Calculations on SnAlSrH (space group P4/nmm, No. 129) with hybrid DFT (HSE06) yield a computed band-gap energy of 0.00 eV. With DFT (PBE), we obtain for Cr2GdKO6 (space group P4/mmm, No. 123) a computed band-gap energy of 0.00 eV. Calculations on SnCaN2 (space group R-3m, No. 166) with HSE06@PBE yield a computed band-gap energy of 1.15 eV. Calculations on BeN2H4 (space group I-42d, No. 122) with an optimally tuned hybrid yield a computed band-gap energy of 7.12 eV. Calculations on WSnO5 (space group I4mm, No. 107) with HSE06@PBE yield a computed band-gap energy of 3.81 eV. Calculations on AlGaO3 (space group R-3c, No. 167) with hybrid DFT (HSE06) yield a computed band-gap energy of 4.79 eV. Experiment gives AlGaO3 (alloy, R-3c) a band gap of 6.45 eV (film, XPS energy-loss onset). Calculations on Re2V2Al2O15 (space group R-3m, No. 166) with DFT-LDA yield a computed band-gap energy of 2.34 eV. With MS2, we obtain for a sheet of MoReS4 (+6% biaxial strain in its plane) a computed band-gap energy of 0.00 eV. Calculations on Li5Mg2N3 (space group R-3m) with hybrid DFT (HSE06) yield a computed band-gap energy of 2.28 eV. With rSCAN, we obtain for a sheet of SnGeS2Se2 a computed band-gap energy of 0.69 eV. Calculations on SnInCo3S2 (space group R-3m, No. 166) with hybrid DFT (HSE06) yield a computed band-gap energy of 0.70 eV. Calculations on LuGa2AlO6 (space group R3) with hybrid DFT (HSE06) yield a computed band-gap energy of 5.01 eV. With DD-r2SCANH with spin-orbit coupling, we obtain for Rb3Ta(O2)4 (space group I-42m) a computed band-gap energy of 7.91 eV. With hybrid DFT (HSE06), we obtain for ScZn2NaO4 (space group R3m, No. 160) a computed band-gap energy of 3.52 eV. With hybrid DFT (HSE06), we obtain for NaRbSiO3 (space group P21, No. 4) a computed band-gap energy of 5.87 eV. Calculations on BiHgBaK (space group Pbcm, No. 57) with hybrid DFT (HSE06) yield a computed band-gap energy of 0.00 eV. Calculations on SrTl2S2 (space group R-3m, No. 166) with hybrid DFT (HSE06) yield a computed band-gap energy of 2.13 eV. With DFT-LDA, we obtain for ScMgGe2 (space group Amm2, No. 38) (+1.6% biaxial strain in the (001) plane) a computed band-gap energy of 0.00 eV. With hybrid DFT (HSE06), we obtain for cadmium selenate (space group Pmn21, No. 31) a computed band-gap energy of 4.22 eV. Calculations on PbSnO3 (space group Pm-3m) (on the lattice of PbTiO3) with PW91 yield a computed band-gap energy of 2.93 eV. As measured, unstrained PbSnO3 (Fd-3m) has a band gap of 2.8 eV (powder, UV-vis diffuse reflectance). With hybrid DFT (HSE06), we obtain for TiZn2GeO6 (space group R3, No. 146) a computed band-gap energy of 4.32 eV. With DFT (r2SCAN), we obtain for Sn4Na (space group I4/m, No. 87) a computed band-gap energy of 0.00 eV. Calculations on Bi3Pd5 (space group P63/mcm, No. 193) with DFT (PBE) yield a computed band-gap energy of 0.00 eV. With hybrid DFT (HSE06), we obtain for cubic Ag2O (space group Pn-3m) a computed band-gap energy of 1.11 eV. Experimentally, it has a band gap of 1.4 eV (direct, approximate).